Crystal & Space group & Case & Theory & Calculated energy gap [eV] & measured \\
\hline
cubic lanthanum aluminium oxide & Pm-3m & uniaxial [110] strain of +3%, laterally clamped & HSE06 & 4.53 & unstrained LaAlO3 (R-3c): band gap = 5.6 eV (single crystal, optical measurement) \\